DFT results

K6U5O15(AsO4)2 (space group P21/c)
functional: r²SCAN
distance to the next valence band: 0.00 eV

PbZrO3/La0.5Bi0.5InO3 on BaHf0.5Sn0.5O3(001)
functional: a dielectric-dependent hybrid + SOC
hole barrier from the first layer into the second: 0.152 eV
calculated first layer's gap: 3.345 eV
calculated second layer's gap: 3.961 eV

cubic BaZrO3 (space group Pm-3m), start: r²SCAN, carriers: electrons
functional: G₀W₀@r²SCAN
electron mass by G0W0, in the lightest direction: 0.57 mₑ
electron mass by G0W0, in the heaviest direction: 0.57 mₑ
assured density-of-states mass of the electrons by G0W0: 0.99 mₑ
complexity factor of the electrons by G0W0: 2.3
assured complexity factor of the electrons by G0W0: 2.3

Heusler Pd2MnSb (space group Fm-3m)
functional: r²SCAN
density: 9.69 g/cm³

Ni2PdCu5 (space group C2/m)
functional: r²SCAN
field gradient Vzz (Ni): -0.96 ×10²¹ V/m²
field gradient's asymmetry (Ni): 0.43
quadrupole coupling size (Ni): 3.75 MHz
highest NQR line (Ni): 1.93 MHz
field gradient Vzz (Pd): 1.12 ×10²¹ V/m²
field gradient's asymmetry (Pd): 0.55

Ir2ZnGe (space group P4/mmm)
functional: r²SCAN
interband ε2 (3 eV): 16
interband ε2 (5 eV): 8.6

BaTeO2(SO4) (space group P21)
functional: r²SCAN
volume: 16 Å³ per atom

SrBeSiO4 (space group P4122), (1 1 6) slab
functional: r²SCAN
surface energy: 1.1 J/m²

crystalline HfTaC2/a-HfO2 stack, with 4.5 interfacial O atoms per nm²
functional: r²SCAN with HSE06 band edges
remark: a learned potential made the glass; doubtful
hole barrier: 4.30 eV

Ti2NbZnN (space group P4/mmm)
functional: r²SCAN
remark: metallic, and in good metals electrons carry most of the heat
bulk over shear modulus: 2.54
longitudinal sound speed: 6.70 km/s
transverse sound speed: 3.40 km/s
mean sound speed: 3.81 km/s
Debye temperature: 470 K
minimum lattice thermal conductivity: 1.3 W/(m K)

monoclinic LiYO2
functional: the RPA on the volume (on r²SCAN's orbitals)
volume by the RPA: 12.90 Å³ per atom
lab value: volume 12.87 Å³/atom (diffraction)

B4PAsSb2 (space group Pmm2), at 6 GPa
functional: r²SCAN
lowest optical phonon at the zone centre (negative if imaginary): 114.2 cm⁻¹

Sc4RuGa3 (space group P4/mmm)
functional: r²SCAN
states at the Fermi level: 0.35 per eV per atom

IrSeCl (space group P3m1)
functional: r²SCAN+rVV10
volume: 21 Å³ per atom

stack of two SnBi2Te4 monolayers
functional: r²SCAN+rVV10
remark: this method failed a lab check: work of separation
work of separation: 0.309 J/m²

B8O (space group Cm)
functional: r²SCAN
nearest neighbours (B–O): 1.45 Å
nearest neighbours (B–B): 1.67 Å

In2AlP2As (space group I4/mmm)
functional: PET-OMAD-S (machine-learned potential)
elastic constant C44: 25.43 GPa
Poisson's ratio (Hill average): 0.298
longitudinal speed of sound in a polycrystal: 4.865 km/s
transverse speed of sound in a polycrystal: 2.609 km/s
elastic Debye temperature: 322.0 K

Rh2B (space group Pnnm)
functional: PET-OMat-S (machine-learned potential)
formation energy: -0.3 eV per atom

In2Ta2NbS6 (space group R32)
functional: r²SCAN
remark: metallic, and in good metals electrons carry most of the heat
bulk over shear modulus: 1.27
longitudinal sound speed: 3.37 km/s
transverse sound speed: 2.09 km/s
mean sound speed: 2.31 km/s
Debye temperature: 243 K
minimum lattice thermal conductivity: 0.53 W/(m K)

CaLa2Al (space group P4/mmm)
functional: r²SCAN
colour CIELAB (L*): 80
colour CIELAB (a*): 2
colour CIELAB (b*): 5
colour CIELAB (C*): 6

V3O5F (space group P2/m)
functional: r²SCAN+U
other spins edge below the valence band top: 1.65 eV
other spins edge above the conduction band bottom: 1.28 eV

VN(100)/trigonal La2O3(0001)
functional: r²SCAN+rVV10 with HSE06 band edges
remark: this method failed a lab check: a barrier's change between two metals on one substrate
electron barrier: 2.11 eV
hole barrier: 3.16 eV

SiO2(001) [P41212] on a GdNbO4(110) substrate
functional: r²SCAN+rVV10
shortest distance across: 1.64 Å

GdFeB4 (space group Pbam)
functional: r²SCAN
site moments (Gd): 6.96 μB
site moments (Fe): -1.74 μB